DFT results

Au$_3$PdZn$_8$ (P1) by r2SCAN -> field gradient Vzz (Pd) -5.97 ×10²¹ V/m², field gradient's asymmetry (Pd) 0.27, quadrupole coupling size (Pd) 95.3 MHz, highest NQR line (Pd) 28.2 MHz
LaMnPdSi$_2$ (I$\bar{4}$m2) by r2SCAN -> quadrupole coupling size (Mn) 0.326 MHz, highest NQR line (Mn) 0.098 MHz, field gradient Vzz (Pd) 1.17 ×10²¹ V/m², field gradient's asymmetry (Pd) 0.00, quadrupole coupling size (Pd) 18.6 MHz, highest NQR line (Pd) 5.58 MHz
Ni$_3$S (C2/m) by PBEsol -> energy of formation -0.23 eV/atom
O$_6$SnTiZn$_2$ (R3) by SevenNet-l3i5+D3(BJ) (machine-learned potential) -> lowest optical phonon at the zone centre (negative if imaginary) 95.96 cm⁻¹
La$_2$O$_7$SrW (P2$_1$/c) by r2SCAN -> static permittivity 25.6
BaCuScSeTe$_2$ (Cmcm), self-trapped electron polaron by r2SCAN+rVV10 (remark: no self-trapped carrier was found) -> trapping energy 0.00 eV
Ba$_2$CrO$_4$ (P2$_1$/c) by HSE06 -> volume 17.1 Å³/atom; vs measured: Ba2CrO4 (Pna21): volume 16.76 Å³/atom (diffraction)
ordered Mg$_{0.5}$Zn$_{0.5}$S$_{0.25}$Te$_{0.75}$ (Cm) by PBEsol -> lowest optical phonon at the zone centre (negative if imaginary) 39.10 cm⁻¹
CrF$_6$Tc (C2/m) by r2SCAN+U shifted to the HSE06 gap -> calculated onset above band gap 0.11 eV, onset of direct absorption at 10 per μm 2.27 eV, direct absorption at 589 nm 6.2 per μm, efficiency of an ideal solar cell 0.5 μm thick by direct absorption 24.6 %
AlCuHf$_7$ (Cmmm), partner: MgO(001) by r2SCAN -> work of adhesion to MgO(001) by r2SCAN 1.64 J/m²
NaTlS (P3m1) by r2SCAN (remark: doubtful) -> mean electron mass 0.25 m_e
HgO$_6$PuRu (C2/c) by r2SCAN+U -> energy above hull 132 meV/atom, density 8.48 g/cm³
Ag$_5$Al$_4$Ca$_2$ (Fmmm) by r2SCAN -> field gradient Vzz (Ca) 1.84 ×10²¹ V/m², field gradient's asymmetry (Ca) 0.02, quadrupole coupling size (Ca) 1.82 MHz, highest NQR line (Ca) 0.390 MHz, field gradient Vzz (Al) -2.33 ×10²¹ V/m², field gradient's asymmetry (Al) 0.26
Eu2RhPdGa4 (Amm2) by r2SCAN -> electrons per atom (filled shells, Eu 5d) 1.7, band centre from the Fermi level (filled shells, Eu 5d) -3.02 eV, electrons per atom (filled shells, Eu 4f) 6.8, band centre from the Fermi level (filled shells, Eu 4f) -0.34 eV, electrons per atom (filled shells, Rh 4d) 8.4, band centre from the Fermi level (filled shells, Rh 4d) -2.53 eV
AgCa (Pnma) by r2SCAN -> states at the Fermi level per eV per atom of its element (Ca 3d) 0.47, states at the Fermi level per eV per atom of its element (Ag 4d) 0.025
C16H15N3O6 (P1) by r2SCAN+rVV10 shifted to the HSE06 gap -> refractive index at long wavelengths 1.95, electronic permittivity 3.78, refractive index at 589 nm 2.14, birefringence at long wavelengths 0.666, birefringence at 589 nm 0.971, Abbe number 3.4
CrIr$_2$Mo (P4/mmm) by r2SCAN -> mean Bader basin volume (Mo) 12.3 Å³, mean Bader basin volume (Cr) 9.8 Å³, mean Bader basin volume (Ir) 17.4 Å³
EuOCl (R-3m) by r2SCAN -> calculated band gap 0.24 eV
Li2B3O4F3 (P212121) by r2SCAN -> elastic constant (C11) 32.1 GPa, elastic constant (C12) 13.9 GPa, elastic constant (C13) 10.5 GPa, elastic constant (C22) 138 GPa, elastic constant (C23) 49.2 GPa, elastic constant (C33) 65.2 GPa
Al$_3$CoSi$_2$Zr$_3$ (P$\bar{6}$2m) by r2SCAN -> field gradient Vzz (Zr) -2.04 ×10²¹ V/m², field gradient's asymmetry (Zr) 0.52, quadrupole coupling size (Zr) 8.70 MHz, highest NQR line (Zr) 2.49 MHz, field gradient Vzz (Co) 0.02 ×10²¹ V/m², field gradient Vzz (Al) -1.94 ×10²¹ V/m²
non-crystalline B$_{68}$H$_{27}$N$_5$ (density 1.881 g/cm³) by r2SCAN+rVV10 (remark: a learned potential made the glass; the alloy has partly unmixed) -> Cahill-Pohl minimum thermal conductivity at 300 K 1.9 W/(m K), Cahill-Pohl minimum thermal conductivity at high temperature 3.4 W/(m K), longitudinal speed of sound 10.5 km/s, transverse speed of sound 6.38 km/s
BaMoO$_8$P$_2$ (P$\bar{3}$) by r2SCAN+U shifted to the HSE06 gap -> refractive index at 589 nm (across c) 1.99, refractive index at 589 nm (along c) 1.92
Cr2Te2BrI (Pmm2) by HISS -> net moment 1.00 μB/atom
Cu3Ga3Te4Se2 (C2) by r2SCAN+rVV10 -> energy of formation -0.38 eV/atom
4H-SiC (P63mc), Mn on C's site, site 2a at 0 0 0.19 by DD-RSH-CAM (remark: further charges may be stable) -> transition level above valence band (+3/+2) 0.64 eV, transition level below conduction band (+3/+2) 2.72 eV, transition level below conduction band (+2/+1) 1.44 eV, transition level above valence band (+1/0) 2.81 eV, transition level below conduction band (+1/0) 0.55 eV
CsGeSe$_4$Sm (P2$_1$2$_1$2$_1$) by revPBE -> energy of formation -1.14 eV/atom
Li$_2$Pd$_5$Sn (I4/mmm) by r2SCAN -> colour CIELAB (L*) 79, colour CIELAB (a*) 1, colour CIELAB (b*) 2, colour CIELAB (C*) 2
MnPd3Co3Pt (P4mm) by PBEsol -> net moment 1.26 μB/atom
Mn5Ge2 (Ibam), (010) surface, ending in Mn over Ge by r2SCAN -> work function 4.12 eV
CsH2Te (Cmcm) by r2SCAN+rVV10 -> volume 26.9 Å³/atom
Ga$_4$O$_8$Sn (C2/m) by r2SCAN -> elastic constant (C46) -14.4 GPa
wurtzite-derived N$_4$WZn$_3$ by HSE06 -> volume 12.3 Å³/atom